Calculated properties

## ordered In₀.₇₅Ga₀.₂₅Se (space group P3m1, #156), -1.6% strain applied along the [11-20] axis
r2SCAN+D3(BJ) results
calculated smallest direct gap: 0.892 eV

## 6H-silicon carbide (space group P6₃mc, #186), (0001) biaxial strain, ε = +0.8%
DFT-HSE06 results
calculated smallest direct gap: 4.151 eV
measured: unstrained SiC (cubic, F-43m): smallest direct gap 6.0 eV (300 K)

## Mo₃S₄Se₂ (space group Cm, #8), +3% biaxial strain in (001), no Poisson relaxation
DFT (LDA) results
calculated smallest direct gap: 1.242 eV

## HIOZr (space group R-3m, #166)
B1WC results
calculated smallest direct gap: 3.235 eV

## Cd₄S₃Te₃Zn₂ (space group Cm, #8), (001) biaxial strain, ε = -0.5%
GW (G0W0@r2SCAN) results
calculated smallest direct gap: 1.143 eV

## CaO2 (space group Pa-3)
DFT-HSE06 results
calculated smallest direct gap: 5.798 eV
hole mass (harmonic mean over directions): 1.932 m_e

## CaAg₂S₂ (calcium silver sulfide) (space group P-3m1, #164), (11-20) surface plane, film thickness 8.3 Å
DFT-HSE06 results
calculated smallest direct gap: 1.933 eV

## KBa₂TaO₅ (potassium barium tantalum oxide) (space group Immm, #71)
HLE16 results
calculated smallest direct gap: 3.438 eV

## Ba₂Y₂O₅ (barium yttrium oxide) (space group C2/m, #12), -1.5% strain applied along the [100] axis
ωB97X results
calculated smallest direct gap: 9.361 eV

## NaInSeTe (space group I212121)
DFT-HSE06 results
calculated smallest direct gap: 2.249 eV

## S (sulfur) (space group C2/m, #12), pressure: 4 GPa
HSE06+D3(BJ) results
calculated smallest direct gap: 1.456 eV

## Te (tellurium) (space group P3₁21, #152)
r2SCAN+D3(BJ) results
calculated smallest direct gap: 0.315 eV
measured: band gap 0.33 eV